Computed values

compound; symmetry; case; observed; functional; remark; result
tetragonal TiAl(110)/tetragonal Nd₂O₂Te(102) stack; -; -; -; r²SCAN+rVV10; this method failed a lab check: work of separation; work of interfacial separation 1.38 J/m^2
KPb₂IO₆; P2₁/c, no. 14; -; -; HSE06; -; "computed direct gap Eg^dir 4.42 eV; computed band gap with SOC 4.11 eV; computed minimum direct band gap with spin-orbit coupling 4.27 eV"
Mg₆ZnS₂Se₅; R3m, no. 160; -; -; MS-PBEl; doubtful: it includes the strain energy of another functional's geometry; E_form -1.25 eV per atom
Cs₃KHf₂O₆; Pmc2₁, no. 26; -; -; r2SCAN; -; net magnetic moment μ 0.00 μ_B/atom
hexagonal WC(112̄0)/orthorhombic Si₂N₂O(100) contact; -; -; -; r²SCAN+rVV10 with HSE06 band edges; this method failed a lab check: a barrier's change between two metals on one substrate; "n-type SBH 3.97 eV; p-type SBH 2.69 eV"
TiW₂Mo₄Al; R3m, no. 160; ordering with R3m symmetry, 75% of pairs unlike; -; rMS-RPBEl; -; density of states within about 0.4 eV of the Fermi energy 0.826 states/eV per atom
orthorhombic tridymite (silica); C222₁, no. 20; +2% (100) biaxial strain; unstrained SiO2 (C2221): volume = 15.08 Å³/atom (diffraction); r2SCAN; -; mean atomic volume 15.7 Å³ per atom
ZrRhSb; F-43m; +1.5% biaxial strain in the (110) plane, other dimensions held; -; r2SCAN; -; "E_strained − E_unstrained 9.362 meV per atom; half-trace of the in-plane stress tensor (compression negative) 4.760 GPa"
LaAu2; P6/mmm; -; -; r2SCAN; -; "bare intraband plasma frequency ħω_p 4.97 eV; minimum unscreened plasma energy over polarizations 4.25 eV; lowest plasmon frequency 2.97 eV; width of the transparent region above the plasmon frequency 0.00 eV; Q_LSP (−ε′/ε″) at 633 nm 1.1; solar absorptance αs (opaque) 38 %"
CaPtH₃; C2/c, no. 15; -; -; r2SCAN; -; "shortest Pt–H distance 1.64 angstrom; shortest Ca–H distance 2.34 angstrom"
Ta₂FePdSn₂; I4̄2d, no. 122; -; -; r²SCAN shifted to the HSE06 gap; -; "refractive index n (λ → ∞) 4.44; optical dielectric constant 19.7; refractive index n (λ = 589 nm) 6.89; long-wavelength birefringence 0.006; birefringence Δn at 589 nm 0.269; energy at which direct absorption first reaches 1 per micrometre 1.75 eV"
sodium nickel oxide; Pna2₁, no. 33; -; NaNiO2 (monoclinic Jahn-Teller distorted layered structure, C2/m): ordered moment = 1 μB (powder, for Ni, neutron diffraction); r²SCAN+U; -; "maximum atomic magnetic moment μ_max 1.84 μB; spontaneous magnetization 0.00 T; energy by which FM order is favored over the best competing order -141 meV per magnetic atom"